sinoite (N2OSi2), complex formed by an oxygen-on-nitrogen antisite defect and an oxygen-on-nitrogen antisite defect (ON–ON) / HSE06 (remark: the host may rearrange around O_N–O_N(0)) / trap level E_t − E_v (+2/0) 3.14 eV / trap depth E_c − E_t (+2/0) 3.47 eV
orthorhombic CuGa4NiSc2 (Amm2) / r²SCAN / density of states at the Fermi level 0.25 per eV per atom
hexagonal GaHfPd (P-62m) / r²SCAN / plasma frequency 2.88 eV / Fermi velocity v_F (rms) 4.63 ×10⁵ m/s / product of electrical resistivity ρ and carrier mean free path λ 27.8 ×10⁻¹⁶ Ω m² / ω_p,min 0.86 eV / largest principal plasma frequency 4.83 eV / ρλ product along the best axis 9.83 ×10⁻¹⁶ Ω m²
ilmenite-type ZnGeO3 (R-3) / r2SCAN shifted to the HSE06 gap / photon energy at which the direct absorption coefficient reaches 1 μm⁻¹ 4.79 eV / theoretical onset–gap separation (E_onset − E_gap) 0.36 eV / photon energy at which the direct absorption coefficient reaches 10 μm⁻¹ 5.61 eV / absorption coefficient at 589 nm from direct transitions 0.00 per μm / ideal solar conversion efficiency of a 0.5 micron thick PV cell without phonon-assisted absorption 0.0 %
WTiSe3Te (P3m1), -4.5% biaxial strain in the (0001) plane / rVV10 (remark: without LO-TO splitting) / highest-frequency Γ mode without LO–TO splitting 330 cm^-1
ZrPtZn2 (F-43m) / PBEsol / theoretical band gap 0.00 eV
orthorhombic BaLa2O4 (Pnma), zirconium-for-lanthanum substitution (ZrLa), site 4c at 0.07 0.25 0.89 / DD-RSH-CAM / trap level E_t − E_v (+1/0) 5.70 eV / donor ionization energy (+1/0) 0.01 eV
rhombohedral P2S6Sn (R3) / r2SCAN+rVV10 / E_form -0.37 eV per atom
HfTiAs2 (P63mc) / r²SCAN / E_form -1.11 eV per atom
DyNiSn (P-62m) / r²SCAN / imaginary part of the dielectric constant due to interband transitions at 3 eV 19 / imaginary part of the dielectric constant due to interband transitions at 5 eV 8.9
monoclinic Lu5O12Ru2(11-1) surface (C2/m), outermost layer Lu, subsurface 2 O / r²SCAN / E_surf 1.32 J/m^2
CaAgBi (P63mc), interstitial Ag, in the growth that favours it most / r2SCAN+rVV10 with HSE06 band edges / defect formation energy of the +1 charge state for E_F at the valence band edge 1.38 eV / defect formation energy of the 0 charge state for E_F at the valence band edge 1.51 eV
rhombohedral InPSZn (R3m), electron carriers / r2SCAN + spin-orbit coupling / thermopower S with 1e+18 carriers/cm³ at 600 K -349 μV K⁻¹ / thermopower S with 1e+19 carriers/cm³ at 600 K -167 μV K⁻¹ / thermopower S with 1e+20 carriers/cm³ at 600 K -55 μV K⁻¹
orthorhombic Ir2Mo (Immm) / r²SCAN / ρ 18.23 g/cm^3 / E_compound − E_competing phases 122 meV per atom / energy of cohesion 6.87 eV per atom / DOS(E_F) 0.79 per eV per atom
La2IrSn8 (P4/mmm) / r²SCAN / imaginary part of the dielectric constant due to interband transitions at 3 eV 16 / imaginary part of the dielectric constant due to interband transitions at 5 eV 7.3
hexagonal HW (P6_3/mmc) / r2SCAN + spin-orbit coupling (remark: The undoped crystal's own electrons and holes change the coefficient by 10 μV/K or more up to 10²¹ per cm³ at 300 K, up to 10²¹ at 600 K and up to 10²¹ at 900 K, and the second set's often at heavier doping and lower temperature too. Those values hang on the overlap, and on giving electrons and holes the same relaxation time. r2SCAN can close a real gap) / equilibrium electron-hole pair density of the undoped crystal at 300 K 4.9e+21 cm^-3 / equilibrium electron-hole pair density of the undoped crystal at 600 K 5.1e+21 cm^-3 / equilibrium electron-hole pair density of the undoped crystal at 900 K 5.4e+21 cm^-3
tetragonal ordered Hg0.5Zn0.5Se (P-4m2) / PBEsol / bulk modulus B 58 GPa
monoclinic ordered SnTe0.25Se0.75 (Pm) / AFQMC on cohesion (against r2SCAN+rVV10) / cohesive energy correction ΔE_coh from AFQMC -0.05 eV per atom
α-Ge / r²SCAN / V/N 22.8 Å3/atom; vs lab value: volume 22.64 Å³/atom (298 K, diffraction)
tetragonal Al3Ru2 (I4/mmm), -2% uniaxial strain along [100] / PET-OMat-S (machine-learned potential) / lowest zone-center optical phonon frequency (negative if imaginary) 142.3 cm^-1
monoclinic I3LiY (P2_1/m) / r2SCAN+rVV10 shifted to the HSE06 gap / theoretical onset–gap separation (E_onset − E_gap) 0.15 eV / photon energy at which the direct absorption coefficient reaches 10 μm⁻¹ 1.07 eV / absorption coefficient at 589 nm from direct transitions 4.3 per μm / ideal solar conversion efficiency of a 0.5 micron thick PV cell without phonon-assisted absorption 25.4 %
Ga27As26N (P1), Mg on Ga's site, site 1a at 0.7 0.38 0.38, in the growth that favours it most / r2SCAN with HSE06 band edges / defect formation energy at mid-gap 0.00 eV
orthorhombic Hf2MgO5 (Cmcm), oxygen vacancy (VO), site 8f at 0 0.05 0.11 / r2SCAN with HSE06 band edges (remark: further charges may be stable) / spectral width of the emission at T = 300 K (h⁺ capture, initial q = +1) 0.71 eV
monoclinic GaN4ScY2 (C2/m) / HSE06 / theoretical band gap 1.60 eV